DFT results

HSE predicts that Rb4Ag2BiAs [Amm2] has a theoretical VBM–CBM gap of 1.56 eV.

In the lab, ZnSnP2 (I-42d) shows a band gap of 1.66 eV (298 K, direct). DD-r²SCANH with spin-orbit coupling gives ZnSnP2 [P-4m2, no. 115] a theoretical VBM–CBM gap of 1.28 eV.

r²SCAN predicts that CaVF7 [P2_1/m, no. 11] has a theoretical VBM–CBM gap of 2.85 eV.

r²SCAN gives Hf4Rh5Ir [Cmmm, no. 65] a theoretical VBM–CBM gap of 0.00 eV.

GW (G0W0@r²SCAN) gives AlB2P3 [P3m1] (at 4 GPa) a theoretical VBM–CBM gap of 0.93 eV.

In experiments on KTaO3 (Pm-3m), the band gap is 3.6 eV (n-type). DD-r²SCANH predicts that cubic perovskite KTaO3 (biaxial ε∥ = -1.5%, (110) plane) has a theoretical VBM–CBM gap of 4.00 eV.

HSEsol gives Pd2CuIn [P4/mmm, no. 123] a theoretical VBM–CBM gap of 0.00 eV.

HSE gives TlGe3SbTe5 [Cm, no. 8] a theoretical VBM–CBM gap of 0.32 eV.

r²SCAN gives cubic BaFeO3 [Pm-3m] a theoretical VBM–CBM gap of 0.00 eV.

GW (G0W0@r²SCAN) gives YS2 [P2_1/c, no. 14] a theoretical VBM–CBM gap of 3.69 eV.

r²SCAN+U+rVV10 gives Mg2CrI6 [C2/m] a theoretical VBM–CBM gap of 1.05 eV.

HSE06+D3 predicts that CaIn2Se4 [Cccm, no. 66] has a theoretical VBM–CBM gap of 2.43 eV.

HSE gives KAsP2O8 [R-3, no. 148] a theoretical VBM–CBM gap of 5.50 eV.

HSE gives K2GeBr2Cl2 [I4/mmm, no. 139] a theoretical VBM–CBM gap of 1.93 eV.

As measured, unstrained S (Fddd) has a band gap of 2.65 eV (298 K). HSE06+D3(BJ) predicts that cyclododecasulfur (S) (biaxial ε∥ = +1.5%, (001) plane) has a theoretical VBM–CBM gap of 3.26 eV.

Experimentally, unstrained RuAl (Pm-3m) has a band gap of 0 eV (metallic, no gap). HSE predicts that B2 RuAl [Pm-3m] (-1.5% uniaxial strain along [111]) has a theoretical VBM–CBM gap of 0.00 eV.

HSE gives Ba2Si3O8 [P21/c] a theoretical VBM–CBM gap of 6.30 eV.

HSE gives Tl2MnAcCl8 [P-1, no. 2] a theoretical VBM–CBM gap of 1.76 eV.

HSE gives Nd2PdTe3 [Pnma, no. 62] (remark: 4f levels left out) a theoretical VBM–CBM gap of 0.58 eV.

When MgNb2O6 (Pbcn) is measured, the optical gap is 4.2 eV (single crystal, 15 K, optical absorption edge). HSE predicts that MgNb2O6 [C2/m, no. 12] has a theoretical VBM–CBM gap of 5.50 eV.

GGA-PBEsol predicts that Ni5Si [P-62m, no. 189] (at the lattice parameters of Cu5Si) has a theoretical VBM–CBM gap of 0.00 eV.

r²SCAN+rVV10 gives Ca2MnBr6 [R-3, no. 148] a theoretical VBM–CBM gap of 3.42 eV.

HSE gives Al3Ga3N3P2As [P1] (2 + 2 superlattice) a theoretical VBM–CBM gap of 0.49 eV.

Experimentally, Hg3AsS4Br (P63mc) has an optical gap of 2.43 eV (taken as an indirect gap, at room temperature, from a Tauc plot of absorption, on a single crystal). B3LYP predicts that Hg3AsS4Br [P6_3mc, no. 186] (remark: it relaxed far from the starting structure) has a theoretical VBM–CBM gap of 2.79 eV.